Calculated properties

We ran HISS+SOC on the PbB2Se4(100) surface [I422, no. 97] (14.8-Å-thick slab) and found that its calculated lowest direct band-gap energy E_dir is 2.032 eV.
In the lab, unstrained V2O5 (Pmmn) shows a smallest direct gap of 2.3 eV (powder, diffuse reflectance). We ran TPSS on beta-vanadium pentoxide [P21/m, no. 11] ([100] axis strained uniaxially by +2.4%) and found that its calculated lowest direct band-gap energy E_dir is 1.914 eV.
In the lab, Bi2Se3 (tetradymite, R-3m) shows a band gap of 0.27 eV (298 K). When bismuth selenide [Pccn, no. 56] is calculated with DFT (PBEsol), the calculated lowest direct band-gap energy E_dir is 0.829 eV.
We ran B3LYP on KLaTi2O6 [Amm2] (started as Amm2) and found that its calculated lowest direct band-gap energy E_dir is 3.933 eV.
When SrCu2Te2 [I4/mmm, no. 139] ([100] axis strained uniaxially by +2.4%) is calculated with HSE06 hybrid DFT, the calculated lowest direct band-gap energy E_dir is 1.223 eV, the strain energy Es is 3.750 meV per atom and the longitudinal stress in uniaxial tension (+) or compression (−) is 1.997 GPa.
When CdMg4S2Se3 [I-4m2, no. 119] is calculated with r²SCAN-L, the calculated lowest direct band-gap energy E_dir is 2.450 eV.
When ZnHg3S3Se [R3m, no. 160] is calculated with HSE06 hybrid DFT, the calculated lowest direct band-gap energy E_dir is 0.382 eV.
We ran GW (G0W0@HSE06) on HfPtS2Se2 [C2/m] and found that its calculated lowest direct band-gap energy E_dir is 1.673 eV.
We ran MS-PBEl on Li3N [Pm-3m] (-1.5% uniaxial strain along [001]) and found that its calculated lowest direct band-gap energy E_dir is 1.818 eV.
When InAlSe3 [C2/m] (at 3 GPa) is calculated with r²SCAN0, the calculated lowest direct band-gap energy E_dir is 2.373 eV.
When H5NI2 [Imm2, no. 44] is calculated with HSE06+D3, the calculated lowest direct band-gap energy E_dir is 4.678 eV.
When CaCuBiTe3 [P21/m, no. 11] is calculated with DFT (PBEsol), the calculated lowest direct band-gap energy E_dir is 0.769 eV.
When NaMgAsO4 [I-4, no. 82] is calculated with DFT (PBEsol), the calculated lowest direct band-gap energy E_dir is 4.008 eV.
When unstrained KTaO3 (Pm-3m) is measured, the smallest direct gap is 4.35 eV (single crystal, spectroscopic ellipsometry). When potassium tantalate [Pm-3m, no. 221] ([110] axis strained uniaxially by +0.5%) is calculated with ωB97X, the calculated lowest direct band-gap energy E_dir is 9.069 eV.
We ran PBEsol+D3(BJ) on the (100) surface of HgZn4S4Se [Imm2] (7.8 Å film) and found that its calculated lowest direct band-gap energy E_dir is 1.750 eV.
When In2GaAlO6 [Cm] (+1% biaxial strain in the (010) plane, other dimensions held) is calculated with mBJ, the calculated lowest direct band-gap energy E_dir is 3.783 eV.
We ran HSE06 hybrid DFT on the BaTiV2O8(110) surface [C2/m, no. 12] (4.7-Å-thick slab) and found that its calculated lowest direct band-gap energy E_dir is 4.146 eV.
When GeIBr2 [C2/m] is calculated with HSE06+D3, the calculated lowest direct band-gap energy E_dir is 3.448 eV and the hole effective mass mh* harmonically averaged over directions is 2.029 m0.
We ran HSE06 hybrid DFT on RbKAuAs [P21/m] (-1.5% biaxial strain in the (010) plane) and found that its calculated lowest direct band-gap energy E_dir is 1.588 eV.
When Cs2KYBr6 [Fm-3m, no. 225] is calculated with GW (G0W0@HSE06), the calculated lowest direct band-gap energy E_dir is 6.964 eV.
We ran HSE06 hybrid DFT on the Na2AgPO4(100) surface [I-42m, no. 121] (7.2-Å-thick slab) and found that its calculated lowest direct band-gap energy E_dir is 1.516 eV.
We ran HSE06+D3(BJ) on Ga2B4N3As3 [Amm2, no. 38] and found that its calculated lowest direct band-gap energy E_dir is 1.538 eV and its hole effective mass mh* harmonically averaged over directions is 0.470 m0.
When MgMnO2 [P21/m, no. 11] ([100]–[010] shear strain: +2.25%) is calculated with HSEsol, the calculated lowest direct band-gap energy E_dir is 3.717 eV and the largest atomic spin magnetic moment is 4.521 Bohr magnetons.
When aluminum titanate [Pnnm, no. 58] is calculated with DD-PBE0, the calculated lowest direct band-gap energy E_dir is 6.664 eV.
When SrSO3 [P21/m] is calculated with AM05, the calculated lowest direct band-gap energy E_dir is 4.430 eV.
When RbNaZn2Sb2 [P-3m1, no. 164] (constrained to the RbNaZn2As2 lattice) is calculated with r2SCAN meta-GGA, the calculated lowest direct band-gap energy E_dir is 0.966 eV.
We ran HSE06 hybrid DFT on Ba2TlSbO6 [Fm-3m, no. 225] ((001) plane strained biaxially by -4.5%) and found that its calculated lowest direct band-gap energy E_dir is 1.625 eV, its strain energy Es is 57.95 meV per atom and its mean in-plane stress (negative in compression) is -15.38 GPa.
As measured, La2Sn2O7 (Fd-3m) has a band gap of 4.5 eV (pyrochlore). We ran HSE06 hybrid DFT on lanthanum stannate [Fd-3m, no. 227] and found that its calculated lowest direct band-gap energy E_dir is 4.484 eV.
When Y2Sc3GaN6 [P4mm, no. 99] (pressurized to 5 GPa) is calculated with HSE12, the calculated lowest direct band-gap energy E_dir is 1.539 eV.
We ran HSE03 on InAlPSb [Pmm2, no. 25] and found that its calculated lowest direct band-gap energy E_dir is 0.711 eV.
When Cd3GeS3Te [Amm2, no. 38] ((001) plane strained biaxially by -3%) is calculated with HSE06 hybrid DFT, the calculated lowest direct band-gap energy E_dir is 2.064 eV, the hole effective mass mh* harmonically averaged over directions is 0.560 m0, the strain energy Es is 7.474 meV per atom and the mean in-plane stress (negative in compression) is -1.601 GPa.
We ran HSE06 hybrid DFT on aluminum niobate [Pnc2, no. 30] ([100] axis strained uniaxially by +1.6%) and found that its calculated lowest direct band-gap energy E_dir is 4.967 eV, its strain energy Es is 2.675 meV per atom and its longitudinal stress in uniaxial tension (+) or compression (−) is 5.358 GPa.